formula & space group & case & theory & remark & volume per atom [Å³ per atom] & lab value \\
\hline
K2BaAs6 & Pa-3 & - & hybrid DFT (HSE06) & - & 31.4 & - \\
monoclinic CoPt2Ni & P2/m, no. 10 & - & DFT-PBEsol & - & 13.1 & - \\
tetragonal GdAg2 & I4/mmm, no. 139 & - & rVV10 & - & 22.6 & volume 21.84 Å³/atom (diffraction) \\
Sr3BiAs & P21/c & - & r2SCAN+rVV10 & - & 35.9 & - \\
Zr4InSiC2 & P-6m2 & - & DFT (r2SCAN) & - & 17.3 & - \\
NbFeSb half-Heusler & - & - & optB86b-vdW & - & 17.3 & - \\
hexagonal Sc2ZrNi3Si3 & P-6m2, no. 187 & - & DFT (r2SCAN) & - & 14.7 & - \\
trigonal CsNaCeBr6 & P-31c, no. 163 & - & r2SCAN+rVV10 & - & 40.9 & - \\
tetragonal NiRh2Zn & I-4m2, no. 119 & - & DFT (r2SCAN) & - & 12.8 & - \\
cubic Ta3Al3C & Fd-3m, no. 227 & - & DFT (r2SCAN) & - & 14.4 & - \\
Mg2BN2Br & C2/c & at 4 GPa & LAK & - & 14.8 & - \\
CaGaGe3 & P21/m & - & DFT (r2SCAN) & - & 22.6 & - \\
BaOs2Si2 & Fddd & - & revTPSS & - & 20.1 & - \\
monoclinic Ti3CO & C2/c, no. 15 & - & DFT (r2SCAN) & - & 11.7 & - \\
Li2ScNpCl8 & P2/m & - & r2SCAN+rVV10 & - & 23.9 & - \\
rhombohedral Cs2InPu3O12 & R-3m, no. 166 & - & DFT (r2SCAN) & - & 18.2 & - \\
γ-MoC & P-6m2 & +1% uniaxial strain along [1-100] & DFT-PBEsol & - & 10.2 & - \\
monoclinic TaNiIr & C2/m, no. 12 & - & DFT (r2SCAN) & - & 14.3 & - \\
BaVO2 & R-3m & - & DFT (LDA) & not the ground state; doubtful & 13.0 & - \\
orthorhombic TaRe2B & Cmcm, no. 63 & - & DFT (r2SCAN) & - & 13.1 & - \\
rhombohedral MgZr2Pt4Zn & R3m, no. 160 & R3m order with 25% unlike pairs & SevenNet-0 (machine-learned potential) & - & 17.5 & - \\
triclinic C7H6ClN3O4S2 & P1, no. 1 & +1% biaxial strain in the (001) plane & HSE06+D3 & - & 11.5 & unstrained C7H6ClN3O4S2 (P1): volume 11.34 Å³/atom (130 K, diffraction) \\
tetragonal BaZnBiF & P4/nmm, no. 129 & - & PBEsol+D3 & - & 23.3 & - \\
Cr47FeC48 & P-62m & - & DFT (r2SCAN) & - & 8.2 & - \\